Sc2InN3 (P2/m), Ge_In, substitution level 1/4 by r2SCAN+D3(BJ) -> calculated widest gap near the Fermi level 0.876 eV, calculated gap between filled and empty levels 0.000 eV
Cd6SSe4Te (Cm), neutral S-on-Se antisite (site 1 of 4), 36-atom cell by DFT (PBEsol) -> calculated widest gap near the Fermi level 0.357 eV, calculated gap between filled and empty levels 0.357 eV
WSSe (Pnma), neutral V_S, supercell of 24 atoms by HSE06+D3(BJ) -> calculated widest gap near the Fermi level 0.945 eV, calculated gap between filled and empty levels 0.945 eV [observed: WSSe (P3m1): optical gap 1.89 eV (film, 1 layer, 4 K, reflectance contrast and photoluminescence)]
AgSAsO (P21) by HSE06 hybrid DFT -> calculated widest gap near the Fermi level 2.825 eV, calculated gap between filled and empty levels 2.825 eV